Simulation summary

1. SrAg2 (Imma, No. 74): DFT-r2SCAN average volume per atom 25.5 Å³ per atom [expt.: volume 25.57 Å³/atom (diffraction)]
2. LaRh5P2 (Immm, No. 71): DFT-r2SCAN 44 component of the elastic stiffness tensor in Voigt notation 26.3 GPa, 55 component of the elastic stiffness tensor in Voigt notation 127 GPa, 66 component of the elastic stiffness tensor in Voigt notation 78.7 GPa
3. Ca2HfS4 (Cmmm, No. 65), at a temperature of 300 K: DFT-r2SCAN a-axis lattice thermal conductivity 4.3 W m⁻¹ K⁻¹, lattice thermal conductivity along [010] 4.0 W m⁻¹ K⁻¹, lattice part of the thermal conductivity along c 8.8 W m⁻¹ K⁻¹
4. Cd3ZnS3Te (P3m1, No. 156), (0001) in-plane biaxial strain of +1.5%: Stillinger-Weber (force field) (remark: without LO-TO splitting) top zone-centre optical mode 442 cm-1
5. Rb4CuZn3F12 (I4/mmm, No. 139): r2SCAN+U mean Rb Bader volume 21.4 Å^3, mean Cu Bader volume 8.8 Å^3, mean Zn Bader volume 8.6 Å^3, mean F Bader volume 13.1 Å^3
6. Fr2LiPS4 (Fddd, No. 70): r2SCAN+rVV10 average volume per atom 30.4 Å³ per atom
7. Zn0.8125Mg0.1875S0.125Se0.875/In0.75Al0.25P, strained to GaAs (110): HSE06 with spin–orbit coupling (remark: this method failed a lab check: barrier for electrons) conduction band step from the first layer to the second layer 0.031 eV
8. K2Ti5O11 (C2/m): r2SCAN+U bulk modulus 62 GPa